Computed values

- ordered Rb$_{0.75}$K$_{0.25}$F (Pm-3m, #221): PET-OMAD-S (machine-learned potential) Hill-averaged shear modulus G$_H$ 15.06 GPa, modulus of elasticity (Hill average) 38.68 GPa, highest Γ-point phonon frequency of the simulation cell 191.0 cm^-1, enthalpy of mixing ΔH$_{mix}$ from the Fm-3m end members KF and RbF 8.681 meV atom⁻¹, ν (Hill average) 0.284, polycrystalline longitudinal sound velocity 3.722 km/s
- perovskite cesium cadmium fluoride: DFT-PBE Hill-averaged shear modulus G$_H$ 23.51 GPa, modulus of elasticity (Hill average) 61.46 GPa, elastic stiffness constant C$_{11}$ 92.07 GPa, elastic stiffness constant C$_{12}$ 33.63 GPa, elastic stiffness constant C$_{44}$ 20.32 GPa [experimental value: shear modulus = 28.04 GPa (perovskite (cubic), 298 K, Hill average from single-crystal constants, ultrasonic pulse), C11 = 107.8 GPa (elastic wave velocities), C12 = 40.5 GPa (elastic wave velocities), C44 = 25 GPa (elastic wave velocities)]
- ordered Al$_{0.5}$In$_{0.5}$GaO$_3$ (R3, #146): MACE-MPA-0 (machine-learned potential) Hill-averaged shear modulus G$_H$ 82.62 GPa, modulus of elasticity (Hill average) 215.9 GPa, elastic stiffness constant C$_{11}$ 332.0 GPa, elastic stiffness constant C$_{12}$ 152.4 GPa, elastic stiffness constant C$_{13}$ 108.4 GPa, elastic stiffness constant C$_{33}$ 285.4 GPa
- Ta-Ag compound Ta$_2$Ag (P-3m1, #164): PET-OMat-S (machine-learned potential) Hill-averaged shear modulus G$_H$ 37.39 GPa, modulus of elasticity (Hill average) 104.1 GPa, elastic stiffness constant C$_{11}$ 227.3 GPa, elastic stiffness constant C$_{12}$ 129.4 GPa, elastic stiffness constant C$_{13}$ 92.18 GPa, elastic stiffness constant C$_{33}$ 371.3 GPa